Crystal, Space group, System, Functional, Remark, Result, expt.
BaGe2O5, Cmce, "temperature: 300, mass of: Ba, mass: 40.1", "Boltzmann equation in r2SCAN, with Ba's mass set to 40.1", -, "directionally averaged κL at 300 K from the r2SCAN phonon BTE with one element's mass altered 5.71 W/mK; maximum directional κL at 300 K from the r2SCAN phonon Boltzmann transport equation with one element's mass modified 7.64 W/mK; lattice thermal conductivity along the least conductive direction at 300 K (BTE, r2SCAN, one element's atomic mass modified) 2.71 W/mK; lattice thermal conductivity anisotropy κ_max/κ_min at 300 K with one element's mass changed (BTE, r2SCAN) 2.82; isotopically pure average lattice thermal conductivity at 300 K (r2SCAN, BTE, one element's mass changed) 5.76 W/mK; r²SCAN BTE mode-averaged phonon linewidth normalized by frequency at 300 K with mass substitution on one element 1.55 %", -
Cs2NaMnF6, C2/m, -, r2SCAN+U, -, K0 38 GPa, -
barite-type BaCrO4, -, based on the r2SCAN crystal structure, HLE17, -, computed min. direct gap 2.98 eV, band gap = 2.63 eV
Sc2TeSe2, Immm, holes, HSE06 + SOC, -, highest power factor normalised by the relaxation time at 300 K 7.3 ×10¹⁰ W/(m K² s); highest power factor normalised by the relaxation time at 600 K 20 ×10¹⁰ W/(m K² s); highest power factor normalised by the relaxation time at 900 K 34 ×10¹⁰ W/(m K² s), -
Nd2NI3, C2/m, -, r2SCAN+rVV10 shifted to the HSE06 gap, 4f levels left out, computed excess of the optical onset over the energy gap 0.19 eV; lowest photon energy with direct absorption coefficient α_dir ≥ 10 μm⁻¹ 3.89 eV; direct absorption coefficient at 589 nm 0.00 per μm; photovoltaic efficiency limit of a 0.5 μm film from direct optical transitions 15.0 %, -
Ni2CuIn6, I4/mcm, -, r²SCAN, -, G 24 GPa; Young modulus 65 GPa, -
NaCa3OsO6, R-3c, -, r²SCAN, -, average Bader charge of Na 0.85 e; average Bader charge of Ca 1.59 e; average Bader charge of Os 2.21 e; average Bader charge of O -1.31 e, -
Ta2Pd3Se8, Pbam, "V_Se defect, Wyck. 4h, x/a = 0.07, y/b = 0.38, z/c = 0.5", r2SCAN with HSE06 band edges, further charges may be stable, donor level (+/0) above Ev 0.33 eV; donor level (+/0) below Ec 0.90 eV, -
a-(Nb2O5)0.63(Ta2O5)0.37, -, -, r2SCAN+rVV10, a learned potential made the glass, ⟨Z*⟩ of Nb 6.17 e; ⟨Z*⟩ of O -2.49 e; ⟨Z*⟩ of Ta 6.34 e, -
Ba3Al2Ge4, C2/m, -, r²SCAN, -, ε2^inter(0.5 eV) 13; ε2^inter(0.75 eV) 9.2; ε2^inter(1 eV) 7.0; ε2^inter(1.25 eV) 8.2; ε2^inter(1.5 eV) 13; ε2^inter(2 eV) 17, -
Ba2PdPt3In4, P-4m2, -, r²SCAN, -, average Bader charge of Ba 1.32 e; average Bader charge of Pd -0.70 e; average Bader charge of Pt -1.29 e; average Bader charge of In 0.48 e, -
Co2WSi3, P-4m2, (001) plane strained biaxially by +0.8%, HSE06, -, computed E_gap 0.70 eV, -
ScBi3S6, P21/m, -, BLYP, -, computed Eg (direct) 1.219 eV, -
HfSHBr, R3m, "nanosheet, 2 ML", r2SCAN+D3(BJ), -, cleavage energy Ecl 0.49 J/m², -
CuCdAlTe3, Cm, -, r²SCAN, -, atomic volume 29.8 Å³/atom, -
Ba2BN2I, R-3m, -, r²SCAN, -, minimum optical phonon frequency ω_min at the Γ point (imaginary modes negative) 37.35 cm⁻¹; average κL at 300 K 2.795 W/mK; basal-plane (⊥ c) lattice thermal conductivity at T = 300 K 3.441 W/mK; c-axis phonon thermal conductivity κph at T = 300 K 1.505 W/mK; orientation-averaged phonon thermal conductivity at 300 K for isotopically pure material 2.802 W/mK, -
LaRhZn, P-62m, -, r²SCAN, -, mean La Bader volume 21.4 Å3; mean Rh Bader volume 23.6 Å3; mean Zn Bader volume 17.0 Å3, -
TiAl3-type Pd3In, I4/mmm, -, r²SCAN, -, ħΩ_p 5.9 eV; square root of the mean-square Fermi velocity 0.79 ×10⁶ m/s; N(EF) for both spins 0.34 per eV per atom; λ 0.13; transport e-ph coupling strength (λtr) 0.14; energy below which phonons contribute 50% of the transport coupling constant λtr 14 meV, -
BaPt2P3, P21/c, -, r²SCAN, -, static εr 28.8, -
Sr2LuCrO6, C2/m, -, r2SCAN+U, -, Lu quadrupolar coupling magnitude 526 MHz; highest-frequency Lu NQR line 105 MHz; electric field gradient (EFG) Vzz at chromium nuclei 6.79 ×10²¹ V/m²; quadrupole asymmetry parameter for chromium 0.57; Cr quadrupolar coupling magnitude 24.6 MHz; highest-frequency Cr NQR line 13.0 MHz, -
SrZnV2O7, P21/c, -, r2SCAN+U, -, net magnetic moment μ 0.00 μ_B/atom, -
InI(001)/hexagonal MoTe2(0001) junction, -, -, r2SCAN+rVV10, -, work of separation (WoS) 0.303 J/m²; smallest cross-interface atomic separation 3.72 Å; interfacial dipole energy 0.105 eV, -
Sc4C3, I-43d, -, r²SCAN, -, G 71 GPa; Young modulus 177 GPa, -
Ca2Rh4ZnAs3, P-4m2, -, r²SCAN, -, average Bader charge of Ca 1.43 e; average Bader charge of Rh -0.56 e; average Bader charge of Zn 0.33 e; average Bader charge of As -0.31 e, -
WP2(021)/ZnSiAs2(100) junction, -, -, r2SCAN+rVV10, this method failed a lab check: work of separation, work of separation (WoS) 1.30 J/m², -
Mg2GaPN4, Pmn21, "C_N defect, on the 4b lattice site at 0.22, 0.81, 0.09", r2SCAN with HSE06 band edges, -, acceptor level (0/-) above Ev 1.85 eV; acceptor level (0/-) below Ec 2.20 eV, -
C6H6OS4, Cc, -, HSE06, -, computed min. direct gap 3.85 eV; computed band-gap energy (incl. SOC) 3.67 eV, -
iseite (Mn2Mo3O8), -, -, r2SCAN+U, -, ΔHf -1.96 eV per atom, -
MnInCr4Se8, F-43m, absolute temperature 300 K, r²SCAN, -, median free path ℓ of the phonons that carry heat 79 nm; median group velocity vg of the heat carriers 2.2 km/s; median lifetime of heat-carrying phonons 30 ps, -
Cr5Te8, P-3m1, -, r2SCAN+rVV10, -, saturation magnetization 0.51 T; degree of spin polarisation at the Fermi energy 56 %, "CrTe1.6 (alloy, C2/m): saturation moment per atom = 0.9231 μB (saturation magnetization)"
"C2/m NbSb2(20-1) on I4/mmm NbGa3(101), fit 3", -, -, r2SCAN+rVV10, -, work of separation (WoS) 2.26 J/m²; smallest cross-interface atomic separation 2.63 Å; contact potential across the interface 0.301 eV, -
Ti8BiSb2, C2/m, -, r²SCAN, -, net magnetic moment μ 0.00 μ_B/atom, -